Compound	Space group	System	Functional	Result	observed
monoclinic LaSnHfAs₃	P2₁/m	-	DFT (PBEsol)	lattice parameter a 7.870 Å; unit-cell edge length b 4.001 Å; lattice parameter c 9.038 Å; volumetric mass density 7.979 g/cc; mean nearest-neighbour (NN) spacing 2.724 Å; lattice angle β of the conventional cell 104.9 degrees	-
K3Nb2AsSe11	Cc	-	r²SCAN0	lattice parameter a 15.037 Å; unit-cell edge length b 13.174 Å; lattice parameter c 10.047 Å; unit-cell angle β 100.15 degrees	-
trigonal In₂Ga₂Sb₃As	P3m1	-	r2SCAN meta-GGA	lattice parameter a 4.396 Å; lattice parameter c 14.57 Å; volumetric mass density 5.511 g/cc; mean nearest-neighbour (NN) spacing 2.667 Å; minimum first-shell coordination distance d_min of Sb 2.654 Å; maximum first-shell Sb–neighbour separation r_max 2.833 Å	-
rhombohedral AgInSe₂	R3̄m	-	DFT (PBEsol)	lattice parameter a 3.940 Å; lattice parameter c 19.33 Å; volumetric mass density 7.296 g/cc; mean nearest-neighbour (NN) spacing 2.785 Å; mean nearest-neighbour (NN) distance of selenium for a coordination number of 6 2.787 Å	a = 3.947, c = 19.884 Å (α-NaFeO2 type, 300 K, high-pressure phase, metastable at 1 bar); AgInSe2 (chalcopyrite, I-42d): density = 5.81 g/cm³ (X-ray)
Hf3Se4Te2	C2/m	-	HSE06+D3	lattice parameter a 14.84 Å; unit-cell edge length b 3.821 Å; lattice parameter c 9.172 Å; volumetric mass density 7.421 g/cc; mean nearest-neighbour (NN) spacing 2.704 Å; lattice angle β of the conventional cell 107.8 degrees	-
rhombohedral Cs₂Rb₂HgSb₂	R3̄m	-	HSE06 hybrid DFT	lattice parameter a 6.403 Å; lattice parameter c 31.68 Å; volumetric mass density 3.900 g/cc; mean nearest-neighbour (NN) spacing 3.354 Å; minimum first-shell coordination distance d_min of Sb 2.671 Å; maximum first-shell Sb–neighbour separation r_max 2.671 Å	-
IrPtRh4Ni2Al8	Imm2	-	r2SCAN meta-GGA	lattice parameter a 5.819 Å; unit-cell edge length b 8.479 Å; lattice parameter c 8.502 Å; volumetric mass density 8.964 g/cc; mean nearest-neighbour (NN) spacing 2.549 Å; minimum first-shell coordination distance d_min of Ir 2.540 Å	-
tetragonal TiVAl₂	P4/mmm	-	r2SCAN meta-GGA	lattice parameter a 2.735 Å; lattice parameter c 8.035 Å; volumetric mass density 4.222 g/cc; mean nearest-neighbour (NN) spacing 2.732 Å; shortest interatomic contact 2.731 Å	-
hexagonal ordered Si₀.₅Sn₀.₅	P6₃mc	at 2 gigapascals	DFT (PBEsol)	lattice parameter a 4.182 Å; lattice parameter c 6.895 Å; volumetric mass density 4.668 g/cc; mean nearest-neighbour (NN) spacing 2.566 Å; minimum first-shell coordination distance d_min of Si 2.566 Å; maximum first-shell Si–neighbour separation r_max 2.579 Å	-
tetragonal TiTaNbRh	P4mm	substitutional gold on the rhodium site, 25% Au-doped	r2SCAN meta-GGA	lattice parameter a 3.234 Å; lattice parameter c 6.392 Å; mean dopant–neighbour distance over the 8 closest atoms 2.827 Å; per-atom volume change ΔV/V0 1.480 %	-
orthorhombic HoCoO₃	Pnma	-	DFT (PBE)	lattice parameter a 5.496 Å; unit-cell edge length b 7.372 Å; lattice parameter c 5.123 Å	a = 5.416, b = 7.375, c = 5.144 Å (diffraction, on the paper's own axes)
tetragonal CeVO₄	I4₁/amd	-	DFT (PBEsol)	lattice parameter a 7.265 Å; lattice parameter c 6.395 Å	a = 7.399, c = 6.482 Å (zircon, powder XRD)
rhombohedral CdSe	R3m	uniaxial strain ε = -1% along [11̄00]	HSE06 hybrid DFT	lattice parameter a 4.320 Å; lattice parameter c 53.29 Å; volumetric mass density 5.496 g/cc; mean nearest-neighbour (NN) spacing 2.654 Å; minimum first-shell coordination distance d_min of Se 2.653 Å; maximum first-shell Se–neighbour separation r_max 2.663 Å	unstrained CdSe (cadmoselite, P63mc): density = 5.6738 g/cm³ (X-ray density)
orthorhombic Ti₃Pd₃GeSi₂	Imm2	-	r2SCAN meta-GGA	lattice parameter a 4.151 Å; unit-cell edge length b 12.46 Å; lattice parameter c 5.873 Å; volumetric mass density 6.471 g/cc; mean nearest-neighbour (NN) spacing 2.519 Å; mean nearest-neighbour (NN) distance of titanium for a coordination number of 4 2.543 Å	-
Cu2ZnGeTe4	I-42m	In substituting for Ge, 1 in 4	r2SCAN meta-GGA	lattice parameter a 6.032 Å; lattice parameter c 12.09 Å; mean dopant–neighbour distance over the 4 closest atoms 2.779 Å; per-atom volume change ΔV/V0 1.046 %	-
B-Ta₂O₅	C2/c	-	r2SCAN meta-GGA	lattice parameter a 12.82 Å; unit-cell edge length b 4.867 Å; lattice parameter c 5.534 Å; lattice angle β of the conventional cell 103.8 degrees	a = 12.785, b = 4.854, c = 5.528 Å (X-ray powder diffraction, on the paper's own axes)
monoclinic Zr₆MoWN₁₂	Cm	uniaxial strain ε = +1.5% along [010]	r2SCAN meta-GGA	lattice parameter a 10.88 Å; unit-cell edge length b 8.718 Å; lattice parameter c 5.307 Å; volumetric mass density 6.565 g/cc; mean nearest-neighbour (NN) spacing 1.985 Å; minimum first-shell coordination distance d_min of Mo 1.834 Å	-
trigonal In₂GaNSb₂	P3m1	(112̄0) in-plane biaxial strain of +1.5%	r2SCAN meta-GGA	lattice parameter a 4.182 Å; lattice parameter c 10.62 Å; volumetric mass density 5.833 g/cc; mean nearest-neighbour (NN) spacing 2.425 Å; minimum first-shell coordination distance d_min of Sb 2.593 Å; maximum first-shell Sb–neighbour separation r_max 2.914 Å	-
Hf3NbC4	Cmmm	O substituting for C (next to 4 Hf and 2 Nb), 1 in 16	r2SCAN meta-GGA	lattice parameter a 6.515 Å; unit-cell edge length b 9.177 Å; lattice parameter c 3.251 Å; mean dopant–neighbour distance over the 6 closest atoms 2.382 Å; per-atom volume change ΔV/V0 0.134 %	-
monoclinic Zn₂P₂S₆	C2/m	-	PBE+D3	lattice parameter a 5.927 Å; unit-cell edge length b 10.265 Å; lattice parameter c 6.666 Å; unit-cell angle β 107.04 degrees	a = 5.97 Å (on the paper's own axes)
orthorhombic YSc₂PtGa₃Ge₂	Amm2	-	r2SCAN meta-GGA	lattice parameter a 4.108 Å; unit-cell edge length b 12.01 Å; lattice parameter c 6.667 Å; volumetric mass density 7.356 g/cc; mean nearest-neighbour (NN) spacing 2.665 Å; shortest interatomic contact 2.566 Å	-
rhombohedral CoPd₅	R32	at 6 gigapascals	DFT (PBEsol)	lattice parameter a 4.641 Å; lattice parameter c 13.20 Å; volumetric mass density 11.96 g/cc; mean nearest-neighbour (NN) spacing 2.672 Å; minimum first-shell coordination distance d_min of Co 2.680 Å; maximum first-shell Co–neighbour separation r_max 2.684 Å	-
tetragonal ZrTiNi₂Ge₄	P4mm	at 15 gigapascals	r2SCAN meta-GGA	lattice parameter a 3.639 Å; lattice parameter c 8.427 Å; volumetric mass density 8.139 g/cc; mean nearest-neighbour (NN) spacing 2.477 Å; minimum first-shell coordination distance d_min of Ti 2.641 Å; maximum first-shell Ti–neighbour separation r_max 2.744 Å	-
rhombohedral Ag₃GeF₇	R3m	-	DFT (PBEsol)	lattice parameter a 7.081 Å; lattice parameter c 9.824 Å; volumetric mass density 6.180 g/cc; mean nearest-neighbour (NN) spacing 2.053 Å; minimum first-shell coordination distance d_min of Ag 2.436 Å; maximum first-shell Ag–neighbour separation r_max 2.555 Å	-